First-principles data

1. beta-copper pyrophosphate: r2SCAN meta-GGA shear modulus 49.4 GPa, Young's modulus 128 GPa, Poisson ratio 0.29, density 4.12 g/cm³, hydrostatic bulk modulus 82.7 GPa, universal anisotropy index 3.9 [lab value: Cu2P2O7 (C2/c): density 4.15 g/cm³]
2. Ta2Fe3Ga (space group P63/mmc): r2SCAN meta-GGA shear modulus 106 GPa, Young's modulus 267 GPa
3. Na3Au3Sb2 (space group R-3m): r2SCAN+rVV10 shear modulus 16 GPa, Young's modulus 42 GPa
4. Sc3In3HfSe8 (scandium indium hafnium selenide) (space group R-3m): r2SCAN+rVV10 shear modulus 27.4 GPa, Young's modulus 67.2 GPa, Poisson ratio 0.23, density 5.46 g/cm³, hydrostatic bulk modulus 40.7 GPa, universal anisotropy index 0.53
5. AgInTe2 (silver indium telluride) (space group I-42d): r2SCAN+rVV10 shear modulus 13.6 GPa, Young's modulus 37.1 GPa, Poisson ratio 0.36, density 5.93 g/cm³, hydrostatic bulk modulus 44.6 GPa, universal anisotropy index 0.97 [lab value: density 6.12 g/cm³ (chalcopyrite, X-ray), bulk modulus 34.01 GPa (powder)]
6. luzonite Cu3AsS4: r2SCAN meta-GGA shear modulus 35.7 GPa, Young's modulus 93.6 GPa, Poisson ratio 0.31, density 4.51 g/cm³, hydrostatic bulk modulus 82.1 GPa, universal anisotropy index 0.84 [lab value: density 4.48 g/cm³ (luzonite, 299 K, X-ray cell volume); Cu3AsS4 (phase not stated): shear modulus 47.5 GPa (298 K, ultrasound), Young's modulus 132 GPa (298 K)]
7. Rb2PbCl6 (rubidium hexachloroplumbate) (space group Fm-3m): r2SCAN+rVV10 shear modulus 9.2 GPa, Young's modulus 23.6 GPa, Poisson ratio 0.28, density 3.77 g/cm³, hydrostatic bulk modulus 18.0 GPa, universal anisotropy index 0.58
8. Na2LaO5P (space group Pna21): DFT (PBEsol) shear modulus 34 GPa, Young's modulus 84 GPa
9. intermetallic Ba2Pt4Ga3Sn (space group P-4m2): r2SCAN meta-GGA shear modulus 20.5 GPa, Young's modulus 57.2 GPa, Poisson ratio 0.40, density 10.5 g/cm³, hydrostatic bulk modulus 93.0 GPa
10. K-phase YSiO2N (space group C2/c): r2SCAN meta-GGA shear modulus 68.8 GPa, Young's modulus 175 GPa, Poisson ratio 0.27, density 4.17 g/cm³, hydrostatic bulk modulus 116 GPa, universal anisotropy index 0.81
11. intermetallic YHfNi2Al4 (space group Amm2): r2SCAN meta-GGA shear modulus 79.4 GPa, Young's modulus 196 GPa, Poisson ratio 0.23, density 6.26 g/cm³, hydrostatic bulk modulus 121 GPa, universal anisotropy index 0.49
12. MgPt3O6 (magnesium platinum oxide) (space group Cmmm): r2SCAN meta-GGA shear modulus 78.3 GPa, Young's modulus 209 GPa
13. LaYZr2O7 (lanthanum yttrium zirconium oxide) (space group Imma): r2SCAN meta-GGA shear modulus 92.6 GPa, Young's modulus 236 GPa, Poisson ratio 0.27, density 5.73 g/cm³, hydrostatic bulk modulus 173 GPa, universal anisotropy index 0.01
14. intermetallic Nb3W2Mo4 (space group P-3m1): r2SCAN meta-GGA shear modulus 107 GPa, Young's modulus 280 GPa, Poisson ratio 0.31, density 11.6 g/cm³, hydrostatic bulk modulus 251 GPa, universal anisotropy index 0.40
15. NaPt3Si2 (sodium platinum silicide) (space group Imm2): r2SCAN meta-GGA shear modulus 41 GPa, Young's modulus 113 GPa
16. La2InO2 (space group I4/mmm): r2SCAN meta-GGA shear modulus 31.3 GPa, Young's modulus 79.1 GPa, Poisson ratio 0.26, density 5.93 g/cm³, hydrostatic bulk modulus 54.9 GPa, universal anisotropy index 0.67
17. intermetallic SrIrAl11 (space group C2/m): r2SCAN meta-GGA shear modulus 47.2 GPa, Young's modulus 120 GPa, Poisson ratio 0.27, density 4.26 g/cm³, hydrostatic bulk modulus 85.8 GPa, universal anisotropy index 0.50
18. Ba4SnP (barium tin phosphide) (space group P4/mmm): r2SCAN meta-GGA shear modulus 11.3 GPa, Young's modulus 29.5 GPa, Poisson ratio 0.31, density 4.48 g/cm³, hydrostatic bulk modulus 25.5 GPa, universal anisotropy index 1.5
19. CsAcS2 (space group R-3m): r2SCAN+rVV10 shear modulus 20.7 GPa, Young's modulus 52.6 GPa, Poisson ratio 0.27, density 5.09 g/cm³, hydrostatic bulk modulus 38.4 GPa, universal anisotropy index 0.66
20. Ru2TiSi (ruthenium titanium silicide) (space group Fm-3m): r2SCAN meta-GGA shear modulus 149 GPa, Young's modulus 377 GPa, Poisson ratio 0.26, density 8.72 g/cm³, hydrostatic bulk modulus 266 GPa, universal anisotropy index 0.08
21. AlWO4 (aluminum tungsten oxide) (space group P21/c): r2SCAN+U shear modulus 130 GPa, Young's modulus 331 GPa, Poisson ratio 0.27, density 7.50 g/cm³, hydrostatic bulk modulus 240 GPa, universal anisotropy index 0.98 [lab value: AlWO4 (C2/m): density 7.69 g/cm³ (single crystal)]
22. V6C5 (vanadium carbide) (space group P3112): r2SCAN meta-GGA shear modulus 186 GPa, Young's modulus 447 GPa
23. Sr2ZnWO6 (space group P21/c): r2SCAN meta-GGA shear modulus 60.9 GPa, Young's modulus 161 GPa, Poisson ratio 0.32, density 6.92 g/cm³, hydrostatic bulk modulus 150 GPa, universal anisotropy index 0.49
24. Sc5Ga2Al (space group I4/mcm): r2SCAN meta-GGA shear modulus 46.9 GPa, Young's modulus 116 GPa, Poisson ratio 0.24, density 3.82 g/cm³, hydrostatic bulk modulus 72.7 GPa, universal anisotropy index 0.82